{"compound": "hexagonal RuNi2Cu", "space_group": "P-6m2, No. 187", "system": "biaxially strained by +1% in the (11-20) plane, cell otherwise fixed", "method": "DFT (r2SCAN)", "lowest zone-center optical phonon frequency (negative if imaginary) [1/cm]": 90.88}
{"compound": "trigonal platinum ditelluride", "space_group": "P-3m1, No. 164", "experimental value": "density = 10.16 g/cm³ (moncheite)", "method": "r²SCAN+rVV10", "shear modulus G [GPa]": 35.5, "Young modulus [GPa]": 88.3, "Poisson ratio (ν)": 0.24, "ρ [g/cc]": 9.97, "hydrostatic bulk modulus [GPa]": 45.5, "universal anisotropy": 2.6}
{"compound": "cubic Ba2OsInO6", "space_group": "Fm-3m, No. 225", "method": "rev-vdW-DF2", "remark": "not the ground state", "maximum local spin moment [μ_B]": 1.959}
{"compound": "ScIn3AlN5", "space_group": "R3m", "system": "+1% uniaxial strain along [1-100]", "method": "DD-RSH-CAM", "computed bandgap [eV]": 1.61}
{"compound": "α-germanium selenide", "experimental value": "a = 4.44, b = 3.86, c = 10.81 Å (orthorhombic layered, on the paper's own axes)", "method": "DFT (PBEsol)", "lattice parameter a [Å]": 10.700, "b lattice parameter [Å]": 3.850, "unit-cell edge length c [Å]": 4.279}
{"compound": "monoclinic Fe2Ni5", "space_group": "C2/c, No. 15", "method": "r²SCAN + SOC", "total spin magnetisation (μ₀M_spin) [T]": 1.45}
{"compound": "hexagonal NbIr3", "space_group": "P6_3/mmc, No. 194", "method": "DFT (LDA)", "electronic DOS in a window of about ±0.4 eV centered on the Fermi energy [states/eV per atom]": 0.433}
{"compound": "tetragonal Tb2Cu2In", "space_group": "P4/mbm, No. 127", "method": "DFT (r2SCAN)", "EFG V_zz (Cu) [×10²¹ V/m²]": 4.93, "η_Q(Cu)": 0.60, "magnitude of C_Q(Cu) [MHz]": 26.2, "highest nuclear quadrupole resonance frequency of copper [MHz]": 13.9, "EFG V_zz (In) [×10²¹ V/m²]": 9.89, "η_Q(In)": 0.00}
{"compound": "monoclinic Mg2Ti3VN6", "space_group": "P2/c, No. 13", "method": "DFT (r2SCAN)", "bulk modulus B [GPa]": 227}
{"compound": "Ba2FeNbO6", "space_group": "P4/mmm", "system": "neutral Fe vacancy, 40-atom cell, from the pure elements", "method": "DFT (r2SCAN)", "remark": "not the ground state; doubtful", "formation enthalpy [eV]": 3.42}
{"compound": "TaP(001) grown on PtS(101)", "method": "r²SCAN+rVV10", "minimum distance across the interface d_min [Å]": 2.38}
{"compound": "orthorhombic Ca2Ga2O5", "space_group": "Ima2, No. 46", "system": "valence-band holes", "method": "HSE06 + SOC", "maximum S²σ/τ at room temperature [×10¹⁰ W/(m K² s)]": 12, "maximum S²σ/τ at 600 K [×10¹⁰ W/(m K² s)]": 23, "maximum S²σ/τ at 900 K [×10¹⁰ W/(m K² s)]": 33}
{"compound": "tetragonal BaZnPF", "space_group": "P4/nmm, No. 129", "system": "substitutional O impurity at the P site", "method": "hybrid DFT (HSE06)", "(+/0) CTL above the VBM [eV]": 1.21, "(+/0) CTL below the CBM [eV]": 0.01}
{"compound": "α-tantalum hemicarbide", "method": "HISS", "lowest zone-center optical phonon frequency (negative if imaginary) [1/cm]": 137.1}
{"compound": "Rb4Zr6BCl18", "space_group": "C2/m", "method": "r²SCAN+rVV10", "m* of holes at 7° from the c-axis [m₀]": 5.0, "effective mass of holes at 7° to the bc-plane normal [m₀]": 12}
{"compound": "enargite-type copper thiophosphate", "method": "DFT (r2SCAN)", "energy above the hull (EAH) [meV/atom]": 0.0, "cohesive energy per atom [eV atom⁻¹]": 3.73, "ρ [g/cc]": 4.24}
{"compound": "rhombohedral bismuth triiodide", "system": "Bi vacancy", "method": "r²SCAN+rVV10 with HSE06 band edges", "ZPL of the conduction-band-to-defect transition (initial charge state -1) [eV]": 1.60, "reorganization energy for electron capture by the q = -1 defect [eV]": 1.46, "average phonon energy ⟨ħω⟩ for electron trapping at a defect of charge -1 [meV]": 11, "lower limit of the Huang-Rhys parameter for electron capture at q = -1": 137.8, "classical ΔE_b for nonradiative electron capture at charge -1 [eV]": 0.00}
{"compound": "orthorhombic Cr2ZrSbO8", "space_group": "Cmmm, No. 65", "method": "r²SCAN+U", "remark": "has imaginary modes", "largest imaginary phonon frequency [1/cm]": -207}
{"compound": "tetragonal W2RhPt", "space_group": "P4/mmm, No. 123", "method": "DFT (r2SCAN)", "cell volume per atom [Å^3/atom]": 14.9}
{"compound": "In0.3125Al0.6875As/AlAs0.6875Sb0.3125 on AlAs0.6875Sb0.3125(001)", "method": "HSE06 + SOC", "ΔE_c (AlAs0.6875Sb0.3125 relative to In0.3125Al0.6875As) [eV]": -0.0160, "ΔE_v (In0.3125Al0.6875As relative to AlAs0.6875Sb0.3125) [eV]": -0.223, "computed band gap of In0.3125Al0.6875As [eV]": 1.84, "computed band gap of AlAs0.6875Sb0.3125 [eV]": 1.60}
{"compound": "SnBiSb2", "space_group": "P4/mmm", "method": "r²SCAN+rVV10", "heat of formation [eV atom⁻¹]": 0.03}
{"compound": "KZn4P3", "space_group": "R-3m", "method": "DD-r²SCANH with spin-orbit coupling", "computed bandgap [eV]": 1.28}
{"compound": "orthorhombic SrCuInS3", "space_group": "Cmcm, No. 63", "method": "DFT (r2SCAN)", "electron DOS effective mass [m₀]": 0.27, "electron effective density of states (Nc) at room temperature [cm⁻³]": 3.6e+18, "energy offset of the second conduction band from the first [eV]": 1.26, "hole eff. mass [m₀]": 2.2, "valence-band density-of-states effective mass [m₀]": 4.3, "N_V (300 K) [cm⁻³]": 2.2e+20}
{"compound": "LaNi2Ge2", "space_group": "I4/mmm", "method": "WC", "electronic DOS in a window of about ±0.2 eV centered on the Fermi energy [states/eV per atom]": 0.839}